Calculations on Ba2NbVO6 (I4/mmm) with r²SCAN+U yield a vibrational free energy at 50 K of 58 meV atom⁻¹, a vibrational free energy at 100 K of 56 meV atom⁻¹, a vibrational free energy at 200 K of 46 meV atom⁻¹, a vibrational free energy at 298 K of 28 meV atom⁻¹, a vibrational free energy at 600 K of -67 meV atom⁻¹ and a vibrational free energy at 1000 K of -248 meV atom⁻¹.
With r²SCAN+rVV10, we obtain for LiSc3Cl8 (R-3m) (remark: metallic, and in good metals electrons carry most of the heat) a bulk/shear modulus ratio of 1.80, a longitudinal sound velocity of 3.90 km s⁻¹, a S-wave velocity V_S of 2.20 km s⁻¹, an average speed of sound of 2.45 km s⁻¹, a Debye temperature of 258 K and an amorphous limit of the lattice thermal conductivity of 0.58 W/(m K).
Calculations on lithium lutetium silicate (LiLuSiO4) (Pnma) with r²SCANh yield a computed smallest direct gap of 6.39 eV, a volumetric mass density of 5.65 g/cm³ and an energy above the lowest-energy combination of other phases of -2 meV atom⁻¹.
Calculations on CsBiBrF3 (C2/m) with DFT (r2SCAN) yield a cesium electric field gradient (V_zz) of -4.05 ×10²¹ V/m², a η_Q(Cs) of 0.79, a Cs quadrupolar coupling constant C_Q (absolute value) of 0.336 MHz, a frequency of the uppermost Cs NQR line of 0.067 MHz, a bismuth electric field gradient (V_zz) of -39.8 ×10²¹ V/m² and a η_Q(Bi) of 0.90.
Calculations on Ca4SiN4 (P2_1/c) (at 300 K) with DFT (r2SCAN) yield an ω at 50% κ_ph accumulation (100 nm grains) of 78 cm^-1 and an ω at 90% κ_ph accumulation (100 nm grains) of 242 cm^-1.
Calculations on In4Bi (P-3m1) (-1.6% uniaxial strain along [1-100]) with DFT (r2SCAN) yield a frequency of the lowest Γ-point optical mode (negative values denote imaginary frequencies) of 14.67 cm^-1.
Calculations on electrons in the conduction band of NaMgAs (P4/nmm) with HSE06 with spin–orbit coupling yield a maximum power factor per unit relaxation time (PF/τ) for Seebeck magnitudes ≥ 100 μV/K at room temperature of 1.6 ×10¹⁰ W/(m K² s) and a maximum power factor per unit relaxation time (PF/τ) for Seebeck magnitudes ≥ 100 μV/K at 600 K of 4.5 ×10¹⁰ W/(m K² s).
Calculations on the chlorine–phosphorus complex (Cl_Te–P_Te) in sphalerite zinc telluride with hybrid DFT (HSE06) (remark: the host may rearrange around Cl_Te–P_Te(-2)) yield a metastable double acceptor level (−/2−) above E_v of 1.53 eV and a metastable double acceptor level (−/2−) below E_c of 0.70 eV.
With r²SCAN+rVV10, we obtain for Sc3Bi2Te (Fddd) a D(E_F) of 0.40 per eV per atom.
With DFT (r2SCAN), we obtain for Mg2IrAu (P4/mmm) a spectral reflectance R(λ) at 450 nm of 56 %, a spectral reflectance R(λ) at 550 nm of 62 %, a spectral reflectance R(λ) at 633 nm of 66 % and a spectral reflectance R(λ) at 650 nm of 67 %.
Calculations on electrons in the conduction band of CdBeTe2 (I-42d) with r²SCAN with spin–orbit coupling yield a maximum power factor per unit relaxation time (PF/τ) for Seebeck magnitudes ≥ 100 μV/K at room temperature of 12 ×10¹⁰ W/(m K² s).
With DD-PBE0, we obtain for C6H5NO3 (P2_1/m) (at 1 GPa) a computed band-gap energy of 4.95 eV.
With DFT (r2SCAN), we obtain for a (10-11) slab of Li2HgO2 (R-3m) a surface energy of 0.35 J/m2.
With DFT (r2SCAN), we obtain for Ti4PdPtNi2Si4 (Pm) (on the lattice of Hf4PdPtNi2Si4) an effective mass of electrons of 1.39 mₑ.
With MS-B86bl, we obtain for Co4PtNi (P6/mmm) (at 12 GPa) a DOS near E_F (about ±0.2 eV) of 0.762 states/eV per atom, a near-E_F spin polarization of -64.55 % and a maximum atom-resolved spin moment of 1.952 Bohr magnetons.
Calculations on Ti4CuGe3 (I4/mcm) with DFT (r2SCAN) yield a saturation magnetization of 0.17 T and a spin polarization P at the Fermi energy of -13 %.
With DFT (r2SCAN), we obtain for La2SiO4Te (Pbcm) a static relative permittivity of 21.4.
With hybrid DFT (HSE06), we obtain for LuRhF6 (R-3) a computed band-gap energy of 4.49 eV.
With r²SCAN+D4, we obtain for CdSiAsP (Cc) a net magnetic moment μ of 0.00 μ_B/atom.
Calculations on electrons in the conduction band of orthorhombic barium metaniobate (C222_1) with HSE06 with spin–orbit coupling yield a maximum S²σ/τ at room temperature of 24 ×10¹⁰ W/(m K² s), a maximum S²σ/τ at 600 K of 37 ×10¹⁰ W/(m K² s) and a maximum S²σ/τ at 900 K of 45 ×10¹⁰ W/(m K² s).
With hybrid DFT (HSE06), we obtain for C12H28O4P2Se4 (P-1) a computed band-gap energy of 3.33 eV.
Calculations on P-3m1 PtTe2(0001) on P3121 BaZnO2(10-10) with r²SCAN+rVV10 with HSE06 band edges (remark: this method failed a lab check: a barrier's change between two metals on one substrate) yield an electron barrier height of 2.19 eV and a hole barrier height of 1.79 eV.
With hybrid DFT (HSE06), we obtain for Cl on O's site in Sc2W3O12 (Pbcn) (site 8d at 0.17 0.36 0.2) a donor level (+/0) above E_v of 4.15 eV, a donor level (+/0) below E_c of 1.60 eV, an acceptor level (0/−) above E_v of 5.36 eV and an acceptor level (0/−) below E_c of 0.39 eV.
Calculations on a (10-1) slab of Ti6ON5 (C2/m) with DFT (r2SCAN) yield a work function Φ of 2.58 eV.
Calculations on V4CrFe (C2/m) with DFT (r2SCAN) yield a ρλ product along the least favorable axis of 17.9 ×10⁻¹⁶ Ω m².
Calculations on Pb2CuO2F2 (I4/mmm) (on the lattice of Ba2CuO2F2) with DFT (r2SCAN) yield a DOS near E_F (about ±0.2 eV) of 0.138 states/eV per atom.
With DFT (r2SCAN), we obtain for ErB2C2 (P4/mbm) a shortest B–C bond length of 1.51 angstrom and a shortest Er–C bond length of 2.65 angstrom.
Calculations on MgRuP (P-62m) with DFT (r2SCAN) yield an imaginary part of the interband dielectric function at 3 eV of 12 and an imaginary part of the interband dielectric function at 5 eV of 6.2.
Calculations on non-crystalline NbNiTiZr with DFT (r2SCAN) (remark: a learned potential made the glass; this method failed its lab check) yield a thermal conductivity at 600 K of 10.9 W/(m K).
With DFT (r2SCAN), we obtain for barium arsenate (Ba3(AsO4)2) (R-3m) a volume per atom of 15.8 A^3/atom. In the lab, it shows a volume of 15.63 Å³/atom (diffraction).
With DFT (r2SCAN), we obtain for BaY2In2 (P4/mbm) a n(In 5p) per atom summed over filled states of 2.6 and a band center ε_5p − E_F of occupied In states of -1.64 eV.
With r²SCAN+U+rVV10, we obtain for V3OF11 (P21) an electron effective mass along [100] of 12 mₑ and a m_e*[010] of 14 mₑ.